{"formula": "hafnon (hafnium silicate)", "xc": "DFT (PBEsol)", "lowest optical phonon frequency at Γ (imaginary shown as negative) [cm-1]": 135.5, "lattice thermal conductivity at 300 K, averaged over x, y and z [W m-1 K-1]": 19.62, "phonon thermal conductivity κph in the plane normal to c at 300 K [W m-1 K-1]": 19.02, "lattice thermal conductivity κL along c at 300 K [W m-1 K-1]": 20.83, "average κL at 300 K (isotopically pure) [W m-1 K-1]": 19.75, "experimental value": "thermal conductivity 13.3 W/(m K) (polycrystal, 97.6% dense, 303 K, laser flash and hot disk)"}
{"formula": "CdKSbBrCl5", "sg": "P1", "xc": "DFT (r2SCAN)", "lowest optical phonon frequency at Γ (imaginary shown as negative) [cm-1]": 28.14, "average high-frequency dielectric constant": 3.179, "polarization-averaged long-wavelength refractive index": 1.783}
{"formula": "ordered AlTlS0.5Se1.5", "sg": "P3m1", "xc": "DFT (LDA)", "lowest optical phonon frequency at Γ (imaginary shown as negative) [cm-1]": 33.25}
{"formula": "Ba4SbAs", "sg": "P4/mmm", "xc": "PET-OMat-S (machine-learned potential)", "lowest optical phonon frequency at Γ (imaginary shown as negative) [cm-1]": 38.37}